formula  symmetry  system  experiment  functional  cell volume per atom [Å³ per atom]
rhombohedral TiSiC2  R3m  -  -  DFT (r2SCAN)  11.7
LiF  Fm-3m  at 4.5 GPa  LiF (Fm-3m) at ambient pressure: volume = 8.17 Å³/atom (diffraction)  PBE+D3(BJ)  7.5
tetragonal Fe2HF7  I41md  -  -  r²SCAN+U  13.9
Zr2TiNbN4  Pmmm  -  -  AM05  11.0
Y3Pd20Si6  Fm-3m  -  -  DFT (r2SCAN)  15.7
niccolite (nickel arsenide)  -  -2% biaxial strain parallel to (0001)  unstrained NiAs (P63/mmc): volume = 14.07 Å³/atom (diffraction)  DFT-LDA  13.2
TiRuAgAl  I-4m2  -  -  PET-MAD-S 1.6 (machine-learned potential)  15.1
orthorhombic CsNaAu  Cmcm  -  -  DFT (r2SCAN)  47.6
hexagonal NbVF6  P63/mmc  -  -  r²SCAN+U  16.4
K6MgBi3  P63/mmc  -  -  DFT (PBEsol)  40.0
rutile iridium oxide  -  -0.75% biaxial strain parallel to (100)  unstrained IrO2 (P42/mnm): volume = 10.68 Å³/atom (diffraction)  DFT (r2SCAN)  10.6
tetragonal ZrCu  P4/nmm  -  -  MEAM (force field)  17.2
B2NAs  P-4m2  -  -  PET-OMat-S (machine-learned potential)  9.7
trigonal MnOsAl  P3m1  -  -  DFT (r2SCAN)  13.5
RbLaO2  R-3m  at 5 GPa  RbLaO2 (R-3m) at ambient pressure: volume = 19.82 Å³/atom (diffraction)  DFT (PBEsol)  18.1
tetragonal GaBP2  P-4m2  -1% biaxial strain parallel to (001)  -  rSCAN  15.6
NaCl-type yttrium monosulfide  -  -  volume = 20.65 Å³/atom (diffraction)  PET-OMAD-S (machine-learned potential)  20.3
tetragonal ordered Cs0.5Rb0.5H  P4/mmm  -  -  PBE+D4  29.3
tetragonal La2MgHfO6  I4/m  -  -  DFT (PBE)  13.3
monoclinic IrCo2Pt  C2/m  +1% biaxial strain parallel to (001)  -  DFT (PBEsol)  13.0
triclinic Li4CoO4  P-1  -  -  DFT (r2SCAN)  9.7
Ni3P  P6322  -  Ni3P (I-4): volume = 10.98 Å³/atom (diffraction)  DFT (PBEsol)  11.9
indium arsenide  -  at a pressure of 4.5 GPa  InAs (F-43m) at ambient pressure: volume = 27.79 Å³/atom (diffraction)  DFT (PBEsol)  26.3
rhombohedral chromium(III) fluoride  R-3c  -  -  DFT (PBE)  12.6